Calculated properties

- CuCrO2 [P63/mmc], temperature: 300, grain: 100: Boltzmann equation in r2SCAN+U (remark: without scattering by spins) directionally averaged κ_L at 300 K (BTE, r2SCAN+U) 68.94 W/m-K, minimum over directions of the lattice thermal conductivity κ_l at 300 K from Boltzmann transport using r2SCAN with a Hubbard U correction 64.17 W/m-K, lattice thermal conductivity anisotropy κ_max/κ_min at 300 K (r2SCAN+U, BTE) 1.22, orientationally averaged lattice thermal conductivity κ_lat including grain-boundary scattering (d = 100 nm, T = 300 K, r²SCAN+U, BTE) 28.11 W/m-K [measured: CuCrO2 (R-3m): thermal conductivity 5.5 W/(m K) (polycrystal, 300 K)]